DFT results

Task: estimate the Boltzmann equation in PET-MAD, on a structure that the potential relaxed and DFT didn't result for monoclinic CaCl<sub>6</sub>Li<sub>2</sub>Mg in No. 15 (temperature: 300).
Answer: orientationally averaged κ<sub>ph</sub> at T = 300 K from the BTE with MLIP force constants 0.92 W/(m K), maximum directional lattice thermal conductivity κ<sub>lat</sub> at T = 300 K (BTE with MLIP force constants) 1.28 W/(m K), smallest principal value of the MLIP-based BTE lattice thermal conductivity tensor at 300 K 0.63 W/(m K), anisotropy factor κ<sub>lat</sub>(max)/κ<sub>lat</sub>(min) at T = 300 K from the BTE with MLIP force constants 2.05, average isotopically pure lattice thermal conductivity at 300 K (BTE, machine-learning potential) 0.93 W/(m K) and mode-averaged relative phonon linewidth ⟨Γ/ω⟩ (MLFF + BTE, 300 K) 5.6 %

Q: What does Boltzmann equation in PET-MAD, on a structure that the potential relaxed and DFT didn't give for LaSe2 in P21/c (temperature: 300)?
A: The orientationally averaged κ<sub>ph</sub> at T = 300 K from the BTE with MLIP force constants is 2.35 W/(m K), the maximum directional lattice thermal conductivity κ<sub>lat</sub> at T = 300 K (BTE with MLIP force constants) is 2.56 W/(m K), the smallest principal value of the MLIP-based BTE lattice thermal conductivity tensor at 300 K is 2.16 W/(m K), the anisotropy factor κ<sub>lat</sub>(max)/κ<sub>lat</sub>(min) at T = 300 K from the BTE with MLIP force constants is 1.19, the average isotopically pure lattice thermal conductivity at 300 K (BTE, machine-learning potential) is 2.39 W/(m K) and the mode-averaged relative phonon linewidth ⟨Γ/ω⟩ (MLFF + BTE, 300 K) is 1.5 %.

Task: estimate the Boltzmann equation in PET-MAD, on a structure that the potential relaxed and DFT didn't result for orthorhombic LuO<sub>6</sub>Sc<sub>2</sub>Y in No. 26 (temperature: 300).
Answer: orientationally averaged κ<sub>ph</sub> at T = 300 K from the BTE with MLIP force constants 2.23 W/(m K), maximum directional lattice thermal conductivity κ<sub>lat</sub> at T = 300 K (BTE with MLIP force constants) 2.30 W/(m K), smallest principal value of the MLIP-based BTE lattice thermal conductivity tensor at 300 K 2.09 W/(m K), anisotropy factor κ<sub>lat</sub>(max)/κ<sub>lat</sub>(min) at T = 300 K from the BTE with MLIP force constants 1.10, average isotopically pure lattice thermal conductivity at 300 K (BTE, machine-learning potential) 2.23 W/(m K) and mode-averaged relative phonon linewidth ⟨Γ/ω⟩ (MLFF + BTE, 300 K) 4.1 %

Task: estimate the Boltzmann equation in PET-MAD, on a structure that the potential relaxed and DFT didn't result for monoclinic AgCdRbS<sub>2</sub> in No. 14 (temperature: 300).
Answer: orientationally averaged κ<sub>ph</sub> at T = 300 K from the BTE with MLIP force constants 0.46 W/(m K), maximum directional lattice thermal conductivity κ<sub>lat</sub> at T = 300 K (BTE with MLIP force constants) 0.51 W/(m K), smallest principal value of the MLIP-based BTE lattice thermal conductivity tensor at 300 K 0.41 W/(m K), anisotropy factor κ<sub>lat</sub>(max)/κ<sub>lat</sub>(min) at T = 300 K from the BTE with MLIP force constants 1.26, average isotopically pure lattice thermal conductivity at 300 K (BTE, machine-learning potential) 0.46 W/(m K) and mode-averaged relative phonon linewidth ⟨Γ/ω⟩ (MLFF + BTE, 300 K) 7.0 %

Task: estimate the Boltzmann equation in PET-MAD, on a structure that the potential relaxed and DFT didn't result for orthorhombic AuInK<sub>2</sub>P<sub>2</sub> in No. 72 (temperature: 300).
Answer: orientationally averaged κ<sub>ph</sub> at T = 300 K from the BTE with MLIP force constants 0.62 W/(m K), maximum directional lattice thermal conductivity κ<sub>lat</sub> at T = 300 K (BTE with MLIP force constants) 0.75 W/(m K), smallest principal value of the MLIP-based BTE lattice thermal conductivity tensor at 300 K 0.55 W/(m K), anisotropy factor κ<sub>lat</sub>(max)/κ<sub>lat</sub>(min) at T = 300 K from the BTE with MLIP force constants 1.35, average isotopically pure lattice thermal conductivity at 300 K (BTE, machine-learning potential) 0.62 W/(m K) and mode-averaged relative phonon linewidth ⟨Γ/ω⟩ (MLFF + BTE, 300 K) 5.9 %

Task: estimate the Boltzmann equation in PET-MAD, on a structure that the potential relaxed and DFT didn't result for Mg2NF in I41/amd (temperature: 300).
Answer: orientationally averaged κ<sub>ph</sub> at T = 300 K from the BTE with MLIP force constants 17.78 W/(m K), maximum directional lattice thermal conductivity κ<sub>lat</sub> at T = 300 K (BTE with MLIP force constants) 20.14 W/(m K), smallest principal value of the MLIP-based BTE lattice thermal conductivity tensor at 300 K 13.05 W/(m K), anisotropy factor κ<sub>lat</sub>(max)/κ<sub>lat</sub>(min) at T = 300 K from the BTE with MLIP force constants 1.54, average isotopically pure lattice thermal conductivity at 300 K (BTE, machine-learning potential) 18.21 W/(m K) and mode-averaged relative phonon linewidth ⟨Γ/ω⟩ (MLFF + BTE, 300 K) 1.8 %

Q: What does Boltzmann equation in PET-MAD, on a structure that the potential relaxed and DFT didn't give for orthorhombic O<sub>3</sub>Sn<sub>2</sub> in No. 63 (temperature: 300)?
A: The orientationally averaged κ<sub>ph</sub> at T = 300 K from the BTE with MLIP force constants is 8.61 W/(m K), the maximum directional lattice thermal conductivity κ<sub>lat</sub> at T = 300 K (BTE with MLIP force constants) is 15.36 W/(m K), the smallest principal value of the MLIP-based BTE lattice thermal conductivity tensor at 300 K is 2.10 W/(m K), the anisotropy factor κ<sub>lat</sub>(max)/κ<sub>lat</sub>(min) at T = 300 K from the BTE with MLIP force constants is 7.32, the average isotopically pure lattice thermal conductivity at 300 K (BTE, machine-learning potential) is 8.73 W/(m K) and the mode-averaged relative phonon linewidth ⟨Γ/ω⟩ (MLFF + BTE, 300 K) is 3.1 %.

Task: estimate the Boltzmann equation in PET-MAD, on a structure that the potential relaxed and DFT didn't result for monoclinic O<sub>6</sub>Sr<sub>2</sub>TeZn in No. 14 (temperature: 300).
Answer: orientationally averaged κ<sub>ph</sub> at T = 300 K from the BTE with MLIP force constants 2.81 W/(m K), maximum directional lattice thermal conductivity κ<sub>lat</sub> at T = 300 K (BTE with MLIP force constants) 2.89 W/(m K), smallest principal value of the MLIP-based BTE lattice thermal conductivity tensor at 300 K 2.68 W/(m K), anisotropy factor κ<sub>lat</sub>(max)/κ<sub>lat</sub>(min) at T = 300 K from the BTE with MLIP force constants 1.08, average isotopically pure lattice thermal conductivity at 300 K (BTE, machine-learning potential) 2.82 W/(m K) and mode-averaged relative phonon linewidth ⟨Γ/ω⟩ (MLFF + BTE, 300 K) 3.4 %

Q: What does Boltzmann equation in PET-MAD (on a structure that the potential relaxed and DFT didn't) give for orthorhombic Li<sub>2</sub>O<sub>2</sub>Pt in No. 71 (temperature: 300, grain: 20)?
A: The orientationally averaged κ<sub>ph</sub> at T = 300 K from the BTE with MLIP force constants is 12.40 W/(m K), the maximum directional lattice thermal conductivity κ<sub>lat</sub> at T = 300 K (BTE with MLIP force constants) is 22.50 W/(m K), the smallest principal value of the MLIP-based BTE lattice thermal conductivity tensor at 300 K is 6.90 W/(m K), the anisotropy factor κ<sub>lat</sub>(max)/κ<sub>lat</sub>(min) at T = 300 K from the BTE with MLIP force constants is 3.28, the average isotopically pure lattice thermal conductivity at 300 K (BTE, machine-learning potential) is 12.50 W/(m K) and the mode-averaged relative phonon linewidth ⟨Γ/ω⟩ (MLFF + BTE, 300 K) is 4.3 %.

Task: estimate the Boltzmann equation in PET-MAD, on a structure that the potential relaxed and DFT didn't result for hexagonal N<sub>2</sub>WZn in No. 194 (temperature: 300).
Answer: orientationally averaged κ<sub>ph</sub> at T = 300 K from the BTE with MLIP force constants 27.16 W/(m K), maximum directional lattice thermal conductivity κ<sub>lat</sub> at T = 300 K (BTE with MLIP force constants) 36.07 W/(m K), smallest principal value of the MLIP-based BTE lattice thermal conductivity tensor at 300 K 9.34 W/(m K), anisotropy factor κ<sub>lat</sub>(max)/κ<sub>lat</sub>(min) at T = 300 K from the BTE with MLIP force constants 3.86, average isotopically pure lattice thermal conductivity at 300 K (BTE, machine-learning potential) 30.78 W/(m K) and mode-averaged relative phonon linewidth ⟨Γ/ω⟩ (MLFF + BTE, 300 K) 0.8 %

Q: What does Boltzmann equation in PET-MAD, on a structure that the potential relaxed and DFT didn't give for scheelite-type KO<sub>4</sub>Re (temperature: 300)?
A: The orientationally averaged κ<sub>ph</sub> at T = 300 K from the BTE with MLIP force constants is 0.89 W/(m K), the maximum directional lattice thermal conductivity κ<sub>lat</sub> at T = 300 K (BTE with MLIP force constants) is 0.92 W/(m K), the smallest principal value of the MLIP-based BTE lattice thermal conductivity tensor at 300 K is 0.83 W/(m K), the anisotropy factor κ<sub>lat</sub>(max)/κ<sub>lat</sub>(min) at T = 300 K from the BTE with MLIP force constants is 1.11, the average isotopically pure lattice thermal conductivity at 300 K (BTE, machine-learning potential) is 0.89 W/(m K) and the mode-averaged relative phonon linewidth ⟨Γ/ω⟩ (MLFF + BTE, 300 K) is 6.7 %.

Q: What does Boltzmann equation in PET-MAD, on a structure that the potential relaxed and DFT didn't give for orthorhombic BrCl<sub>2</sub>La<sub>2</sub>N in No. 46 (temperature: 300)?
A: The orientationally averaged κ<sub>ph</sub> at T = 300 K from the BTE with MLIP force constants is 1.15 W/(m K), the maximum directional lattice thermal conductivity κ<sub>lat</sub> at T = 300 K (BTE with MLIP force constants) is 2.17 W/(m K), the smallest principal value of the MLIP-based BTE lattice thermal conductivity tensor at 300 K is 0.57 W/(m K), the anisotropy factor κ<sub>lat</sub>(max)/κ<sub>lat</sub>(min) at T = 300 K from the BTE with MLIP force constants is 3.85, the average isotopically pure lattice thermal conductivity at 300 K (BTE, machine-learning potential) is 1.16 W/(m K) and the mode-averaged relative phonon linewidth ⟨Γ/ω⟩ (MLFF + BTE, 300 K) is 4.2 %.

Q: What does Boltzmann equation in PET-MAD, on a structure that the potential relaxed and DFT didn't give for ZnRhIrO4 in Imma (temperature: 300)?
A: The orientationally averaged κ<sub>ph</sub> at T = 300 K from the BTE with MLIP force constants is 34.99 W/(m K), the maximum directional lattice thermal conductivity κ<sub>lat</sub> at T = 300 K (BTE with MLIP force constants) is 36.62 W/(m K), the smallest principal value of the MLIP-based BTE lattice thermal conductivity tensor at 300 K is 32.77 W/(m K), the anisotropy factor κ<sub>lat</sub>(max)/κ<sub>lat</sub>(min) at T = 300 K from the BTE with MLIP force constants is 1.12, the average isotopically pure lattice thermal conductivity at 300 K (BTE, machine-learning potential) is 36.41 W/(m K) and the mode-averaged relative phonon linewidth ⟨Γ/ω⟩ (MLFF + BTE, 300 K) is 0.4 %.

Task: estimate the Boltzmann equation in PET-OMat (on a structure that the potential relaxed and DFT didn't) result for cubic CeNiPb in No. 216 (temperature: 300).
Answer: orientationally averaged κ<sub>ph</sub> at T = 300 K from the BTE with MLIP force constants 4.40 W/(m K), maximum directional lattice thermal conductivity κ<sub>lat</sub> at T = 300 K (BTE with MLIP force constants) 4.40 W/(m K), smallest principal value of the MLIP-based BTE lattice thermal conductivity tensor at 300 K 4.40 W/(m K), anisotropy factor κ<sub>lat</sub>(max)/κ<sub>lat</sub>(min) at T = 300 K from the BTE with MLIP force constants 1.00, average isotopically pure lattice thermal conductivity at 300 K (BTE, machine-learning potential) 4.40 W/(m K) and mode-averaged relative phonon linewidth ⟨Γ/ω⟩ (MLFF + BTE, 300 K) 1.4 %

Task: estimate the Boltzmann equation in PET-MAD, on a structure that the potential relaxed and DFT didn't result for rhombohedral Hg<sub>2</sub>MgO<sub>6</sub>Te in No. 148 (temperature: 300).
Answer: orientationally averaged κ<sub>ph</sub> at T = 300 K from the BTE with MLIP force constants 3.55 W/(m K), maximum directional lattice thermal conductivity κ<sub>lat</sub> at T = 300 K (BTE with MLIP force constants) 3.75 W/(m K), smallest principal value of the MLIP-based BTE lattice thermal conductivity tensor at 300 K 3.15 W/(m K), anisotropy factor κ<sub>lat</sub>(max)/κ<sub>lat</sub>(min) at T = 300 K from the BTE with MLIP force constants 1.19, average isotopically pure lattice thermal conductivity at 300 K (BTE, machine-learning potential) 3.59 W/(m K) and mode-averaged relative phonon linewidth ⟨Γ/ω⟩ (MLFF + BTE, 300 K) 2.7 %

Q: What does Boltzmann equation in PET-MAD, on a structure that the potential relaxed and DFT didn't give for Ti2Os3Sb2 in R3m (temperature: 300)?
A: The orientationally averaged κ<sub>ph</sub> at T = 300 K from the BTE with MLIP force constants is 9.90 W/(m K), the maximum directional lattice thermal conductivity κ<sub>lat</sub> at T = 300 K (BTE with MLIP force constants) is 10.92 W/(m K), the smallest principal value of the MLIP-based BTE lattice thermal conductivity tensor at 300 K is 7.85 W/(m K), the anisotropy factor κ<sub>lat</sub>(max)/κ<sub>lat</sub>(min) at T = 300 K from the BTE with MLIP force constants is 1.39, the average isotopically pure lattice thermal conductivity at 300 K (BTE, machine-learning potential) is 10.02 W/(m K) and the mode-averaged relative phonon linewidth ⟨Γ/ω⟩ (MLFF + BTE, 300 K) is 0.6 %.

Q: What does Boltzmann equation in PET-MAD, on a structure that the potential relaxed and DFT didn't give for tetragonal AsBiO<sub>4</sub> in No. 141 (temperature: 300)?
A: The orientationally averaged κ<sub>ph</sub> at T = 300 K from the BTE with MLIP force constants is 3.42 W/(m K), the maximum directional lattice thermal conductivity κ<sub>lat</sub> at T = 300 K (BTE with MLIP force constants) is 5.40 W/(m K), the smallest principal value of the MLIP-based BTE lattice thermal conductivity tensor at 300 K is 2.43 W/(m K), the anisotropy factor κ<sub>lat</sub>(max)/κ<sub>lat</sub>(min) at T = 300 K from the BTE with MLIP force constants is 2.23, the average isotopically pure lattice thermal conductivity at 300 K (BTE, machine-learning potential) is 3.42 W/(m K) and the mode-averaged relative phonon linewidth ⟨Γ/ω⟩ (MLFF + BTE, 300 K) is 2.8 %.

Experimentally, AgGaSe2 (I-42d) has a thermal conductivity of 0.011 W/(cm K), or 1.1 W/(m K) (chalcopyrite, single crystal).
Task: estimate the Boltzmann equation in PET-MAD, on a structure that the potential relaxed and DFT didn't result for chalcopyrite AgGaSe<sub>2</sub> in No. 122 (temperature: 300).
Answer: orientationally averaged κ<sub>ph</sub> at T = 300 K from the BTE with MLIP force constants 0.94 W/(m K), maximum directional lattice thermal conductivity κ<sub>lat</sub> at T = 300 K (BTE with MLIP force constants) 1.00 W/(m K), smallest principal value of the MLIP-based BTE lattice thermal conductivity tensor at 300 K 0.82 W/(m K), anisotropy factor κ<sub>lat</sub>(max)/κ<sub>lat</sub>(min) at T = 300 K from the BTE with MLIP force constants 1.22, average isotopically pure lattice thermal conductivity at 300 K (BTE, machine-learning potential) 0.95 W/(m K) and mode-averaged relative phonon linewidth ⟨Γ/ω⟩ (MLFF + BTE, 300 K) 4.4 %

Task: estimate the Boltzmann equation in PET-MAD, on a structure that the potential relaxed and DFT didn't result for 3R delafossite CuO<sub>2</sub>Y (temperature: 300, grain: 20).
Answer: orientationally averaged κ<sub>ph</sub> at T = 300 K from the BTE with MLIP force constants 22.22 W/(m K), maximum directional lattice thermal conductivity κ<sub>lat</sub> at T = 300 K (BTE with MLIP force constants) 26.36 W/(m K), smallest principal value of the MLIP-based BTE lattice thermal conductivity tensor at 300 K 20.15 W/(m K), anisotropy factor κ<sub>lat</sub>(max)/κ<sub>lat</sub>(min) at T = 300 K from the BTE with MLIP force constants 1.31, average isotopically pure lattice thermal conductivity at 300 K (BTE, machine-learning potential) 22.45 W/(m K) and mode-averaged relative phonon linewidth ⟨Γ/ω⟩ (MLFF + BTE, 300 K) 1.6 %

Task: estimate the Boltzmann equation in PET-MAD, on a structure that the potential relaxed and DFT didn't result for monoclinic Br<sub>4</sub>CdLa<sub>2</sub>S<sub>2</sub> in No. 5 (temperature: 300).
Answer: orientationally averaged κ<sub>ph</sub> at T = 300 K from the BTE with MLIP force constants 1.03 W/(m K), maximum directional lattice thermal conductivity κ<sub>lat</sub> at T = 300 K (BTE with MLIP force constants) 1.45 W/(m K), smallest principal value of the MLIP-based BTE lattice thermal conductivity tensor at 300 K 0.53 W/(m K), anisotropy factor κ<sub>lat</sub>(max)/κ<sub>lat</sub>(min) at T = 300 K from the BTE with MLIP force constants 2.72, average isotopically pure lattice thermal conductivity at 300 K (BTE, machine-learning potential) 1.04 W/(m K) and mode-averaged relative phonon linewidth ⟨Γ/ω⟩ (MLFF + BTE, 300 K) 2.8 %

Task: estimate the Boltzmann equation in PET-MAD, on a structure that the potential relaxed and DFT didn't result for Na2CdGeO4 in Pmn21 (temperature: 300).
Answer: orientationally averaged κ<sub>ph</sub> at T = 300 K from the BTE with MLIP force constants 4.89 W/(m K), maximum directional lattice thermal conductivity κ<sub>lat</sub> at T = 300 K (BTE with MLIP force constants) 5.86 W/(m K), smallest principal value of the MLIP-based BTE lattice thermal conductivity tensor at 300 K 3.45 W/(m K), anisotropy factor κ<sub>lat</sub>(max)/κ<sub>lat</sub>(min) at T = 300 K from the BTE with MLIP force constants 1.70, average isotopically pure lattice thermal conductivity at 300 K (BTE, machine-learning potential) 4.94 W/(m K) and mode-averaged relative phonon linewidth ⟨Γ/ω⟩ (MLFF + BTE, 300 K) 2.4 %

As measured, CaMg2Sb2 (P-3m1) has a thermal conductivity of 4.55 W/(m K) (polycrystal, 295 K, laser flash).
Task: estimate the Boltzmann equation in PET-MAD, on a structure that the potential relaxed and DFT didn't result for trigonal CaMg<sub>2</sub>Sb<sub>2</sub> in No. 164 (temperature: 300, grain: 50).
Answer: orientationally averaged κ<sub>ph</sub> at T = 300 K from the BTE with MLIP force constants 4.87 W/(m K), maximum directional lattice thermal conductivity κ<sub>lat</sub> at T = 300 K (BTE with MLIP force constants) 4.90 W/(m K), smallest principal value of the MLIP-based BTE lattice thermal conductivity tensor at 300 K 4.80 W/(m K), anisotropy factor κ<sub>lat</sub>(max)/κ<sub>lat</sub>(min) at T = 300 K from the BTE with MLIP force constants 1.02, average isotopically pure lattice thermal conductivity at 300 K (BTE, machine-learning potential) 4.93 W/(m K) and mode-averaged relative phonon linewidth ⟨Γ/ω⟩ (MLFF + BTE, 300 K) 1.6 %

Task: estimate the Boltzmann equation in PET-OMat, on a structure that the potential relaxed and DFT didn't result for hexagonal Ce<sub>2</sub>N<sub>2</sub>S in No. 194 (temperature: 300).
Answer: orientationally averaged κ<sub>ph</sub> at T = 300 K from the BTE with MLIP force constants 9.70 W/(m K), maximum directional lattice thermal conductivity κ<sub>lat</sub> at T = 300 K (BTE with MLIP force constants) 11.64 W/(m K), smallest principal value of the MLIP-based BTE lattice thermal conductivity tensor at 300 K 5.83 W/(m K), anisotropy factor κ<sub>lat</sub>(max)/κ<sub>lat</sub>(min) at T = 300 K from the BTE with MLIP force constants 2.00, average isotopically pure lattice thermal conductivity at 300 K (BTE, machine-learning potential) 9.75 W/(m K) and mode-averaged relative phonon linewidth ⟨Γ/ω⟩ (MLFF + BTE, 300 K) 1.5 %

Q: What does Boltzmann equation in PET-MAD, on a structure that the potential relaxed and DFT didn't give for NaBi2InO6 in P3 (temperature: 300)?
A: The orientationally averaged κ<sub>ph</sub> at T = 300 K from the BTE with MLIP force constants is 1.59 W/(m K), the average isotopically pure lattice thermal conductivity at 300 K (BTE, machine-learning potential) is 1.59 W/(m K), the mode-averaged relative phonon linewidth ⟨Γ/ω⟩ (MLFF + BTE, 300 K) is 5.4 %, the wave-like tunneling fraction of κ<sub>L</sub> at 300 K from the Boltzmann transport equation with a machine learning potential is 32 %, the MLIP-BTE ratio of four-phonon to total scattering for heat-conducting modes at T = 300 K is 11 % and the thermal-conductivity-weighted median phonon mean free path at 300 K from the BTE with a machine-learning interatomic potential is 22.3 nm.

Task: estimate the Boltzmann equation in PET-MAD, on a structure that the potential relaxed and DFT didn't result for rhombohedral HfPtS<sub>2</sub>Se<sub>2</sub> in No. 166 (temperature: 300).
Answer: orientationally averaged κ<sub>ph</sub> at T = 300 K from the BTE with MLIP force constants 18.93 W/(m K), average isotopically pure lattice thermal conductivity at 300 K (BTE, machine-learning potential) 19.41 W/(m K), mode-averaged relative phonon linewidth ⟨Γ/ω⟩ (MLFF + BTE, 300 K) 1.4 %, wave-like tunneling fraction of κ<sub>L</sub> at 300 K from the Boltzmann transport equation with a machine learning potential 0.0 %, MLIP-BTE ratio of four-phonon to total scattering for heat-conducting modes at T = 300 K 11 % and thermal-conductivity-weighted median phonon mean free path at 300 K from the BTE with a machine-learning interatomic potential 83.0 nm

Task: estimate the Boltzmann equation in PET-OMat, on a structure that the potential relaxed and DFT didn't result for tetragonal Ge<sub>2</sub>Nd<sub>2</sub>O<sub>7</sub> in No. 92 (temperature: 300).
Answer: orientationally averaged κ<sub>ph</sub> at T = 300 K from the BTE with MLIP force constants 2.59 W/(m K), maximum directional lattice thermal conductivity κ<sub>lat</sub> at T = 300 K (BTE with MLIP force constants) 2.60 W/(m K), smallest principal value of the MLIP-based BTE lattice thermal conductivity tensor at 300 K 2.58 W/(m K), anisotropy factor κ<sub>lat</sub>(max)/κ<sub>lat</sub>(min) at T = 300 K from the BTE with MLIP force constants 1.01, average isotopically pure lattice thermal conductivity at 300 K (BTE, machine-learning potential) 2.60 W/(m K) and mode-averaged relative phonon linewidth ⟨Γ/ω⟩ (MLFF + BTE, 300 K) 2.4 %

Task: estimate the Boltzmann equation in PET-MAD, on a structure that the potential relaxed and DFT didn't result for tetragonal Cu<sub>4</sub>Te<sub>4</sub>Ti in No. 121 (temperature: 300).
Answer: orientationally averaged κ<sub>ph</sub> at T = 300 K from the BTE with MLIP force constants 4.59 W/(m K), maximum directional lattice thermal conductivity κ<sub>lat</sub> at T = 300 K (BTE with MLIP force constants) 4.72 W/(m K), smallest principal value of the MLIP-based BTE lattice thermal conductivity tensor at 300 K 4.33 W/(m K), anisotropy factor κ<sub>lat</sub>(max)/κ<sub>lat</sub>(min) at T = 300 K from the BTE with MLIP force constants 1.09, average isotopically pure lattice thermal conductivity at 300 K (BTE, machine-learning potential) 4.63 W/(m K) and mode-averaged relative phonon linewidth ⟨Γ/ω⟩ (MLFF + BTE, 300 K) 1.7 %

Task: estimate the Boltzmann equation in PET-MAD, on a structure that the potential relaxed and DFT didn't result for trigonal F<sub>6</sub>LiPtRb in No. 163 (temperature: 300).
Answer: orientationally averaged κ<sub>ph</sub> at T = 300 K from the BTE with MLIP force constants 1.12 W/(m K), maximum directional lattice thermal conductivity κ<sub>lat</sub> at T = 300 K (BTE with MLIP force constants) 1.26 W/(m K), smallest principal value of the MLIP-based BTE lattice thermal conductivity tensor at 300 K 0.83 W/(m K), anisotropy factor κ<sub>lat</sub>(max)/κ<sub>lat</sub>(min) at T = 300 K from the BTE with MLIP force constants 1.52, average isotopically pure lattice thermal conductivity at 300 K (BTE, machine-learning potential) 1.12 W/(m K) and mode-averaged relative phonon linewidth ⟨Γ/ω⟩ (MLFF + BTE, 300 K) 6.9 %

Q: What does Boltzmann equation in PET-MAD, on a structure that the potential relaxed and DFT didn't give for cubic AsIrZr in No. 216 (temperature: 300)?
A: The orientationally averaged κ<sub>ph</sub> at T = 300 K from the BTE with MLIP force constants is 8.44 W/(m K), the maximum directional lattice thermal conductivity κ<sub>lat</sub> at T = 300 K (BTE with MLIP force constants) is 8.44 W/(m K), the smallest principal value of the MLIP-based BTE lattice thermal conductivity tensor at 300 K is 8.44 W/(m K), the anisotropy factor κ<sub>lat</sub>(max)/κ<sub>lat</sub>(min) at T = 300 K from the BTE with MLIP force constants is 1.00, the average isotopically pure lattice thermal conductivity at 300 K (BTE, machine-learning potential) is 8.55 W/(m K) and the mode-averaged relative phonon linewidth ⟨Γ/ω⟩ (MLFF + BTE, 300 K) is 1.0 %.

Task: estimate the Boltzmann equation in PET-MAD, on a structure that the potential relaxed and DFT didn't result for rhombohedral Cu<sub>3</sub>K<sub>3</sub>P<sub>2</sub> in No. 166 (temperature: 300).
Answer: orientationally averaged κ<sub>ph</sub> at T = 300 K from the BTE with MLIP force constants 1.07 W/(m K), maximum directional lattice thermal conductivity κ<sub>lat</sub> at T = 300 K (BTE with MLIP force constants) 1.09 W/(m K), smallest principal value of the MLIP-based BTE lattice thermal conductivity tensor at 300 K 1.05 W/(m K), anisotropy factor κ<sub>lat</sub>(max)/κ<sub>lat</sub>(min) at T = 300 K from the BTE with MLIP force constants 1.03, average isotopically pure lattice thermal conductivity at 300 K (BTE, machine-learning potential) 1.08 W/(m K) and mode-averaged relative phonon linewidth ⟨Γ/ω⟩ (MLFF + BTE, 300 K) 5.1 %

Q: What does Boltzmann equation in PET-OMAD, on a structure that the potential relaxed and DFT didn't give for orthorhombic BaCdCs<sub>2</sub>Sb<sub>2</sub> in No. 26 (temperature: 300)?
A: The orientationally averaged κ<sub>ph</sub> at T = 300 K from the BTE with MLIP force constants is 0.45 W/(m K), the maximum directional lattice thermal conductivity κ<sub>lat</sub> at T = 300 K (BTE with MLIP force constants) is 0.59 W/(m K), the smallest principal value of the MLIP-based BTE lattice thermal conductivity tensor at 300 K is 0.28 W/(m K), the anisotropy factor κ<sub>lat</sub>(max)/κ<sub>lat</sub>(min) at T = 300 K from the BTE with MLIP force constants is 2.07, the average isotopically pure lattice thermal conductivity at 300 K (BTE, machine-learning potential) is 0.45 W/(m K) and the mode-averaged relative phonon linewidth ⟨Γ/ω⟩ (MLFF + BTE, 300 K) is 4.4 %.

Q: What does Boltzmann equation in PET-MAD (on a structure that the potential relaxed and DFT didn't) give for LiCaN in Pnma (temperature: 300)?
A: The orientationally averaged κ<sub>ph</sub> at T = 300 K from the BTE with MLIP force constants is 8.70 W/(m K), the maximum directional lattice thermal conductivity κ<sub>lat</sub> at T = 300 K (BTE with MLIP force constants) is 11.70 W/(m K), the smallest principal value of the MLIP-based BTE lattice thermal conductivity tensor at 300 K is 6.60 W/(m K), the anisotropy factor κ<sub>lat</sub>(max)/κ<sub>lat</sub>(min) at T = 300 K from the BTE with MLIP force constants is 1.77, the average isotopically pure lattice thermal conductivity at 300 K (BTE, machine-learning potential) is 8.80 W/(m K) and the mode-averaged relative phonon linewidth ⟨Γ/ω⟩ (MLFF + BTE, 300 K) is 2.1 %.